Task: estimate the GGA-PBEsol result for AgInSn [F-43m].
Answer: bulk elastic modulus 64 GPa

Task: estimate the r2SCAN+U+rVV10 result for Na2Mn2(C2O4)(SO3)2·2H2O [C2/c].
Answer: bulk elastic modulus 54 GPa

Q: What does PET-OMat-S+D3(BJ) (machine-learned potential) give for ordered SnSe₁.₅S₀.₅ [C2, no. 5] (remark: doubtful: it relaxed to a cell whose proportions differ from the given one's by over 8%)?
A: The bulk elastic modulus is 19 GPa.

Task: estimate the r²SCAN result for Sc4TaRh5 [P4/mmm].
Answer: bulk elastic modulus 149 GPa

Task: estimate the GGA-PBEsol result for Cs2Ir2PtGe3 [Cmcm].
Answer: bulk elastic modulus 36 GPa

Task: estimate the r²SCAN result for Pt₂Rh₇ [P3̄1m, no. 162].
Answer: bulk elastic modulus 281 GPa

Q: What does SevenNet-l3i5 (machine-learned potential) give for BiHfLaO₆ [P312, no. 149]?
A: The bulk elastic modulus is 115 GPa.

Task: estimate the SevenNet-0 (machine-learned potential) result for Rh₃CrCa₂ [R3̄m, no. 166].
Answer: bulk elastic modulus 109 GPa

Q: What does r²SCAN give for Na2CoAlO4 [P2/c]?
A: The bulk elastic modulus is 154 GPa.

Q: What does MACE-MPA-0 (machine-learned potential) give for Al₂MnSi [P6₃/mmc, no. 194]?
A: The bulk elastic modulus is 140 GPa.

Task: estimate the r²SCAN result for MnCr₂GeN [Pmm2, no. 25].
Answer: bulk elastic modulus 110 GPa

Experiment gives AlTi3C (Pm-3m) a bulk modulus of 140.4 GPa (powder).
Q: What does r²SCAN give for AlTi₃C [Pm3̄m, no. 221]?
A: The bulk elastic modulus is 162 GPa.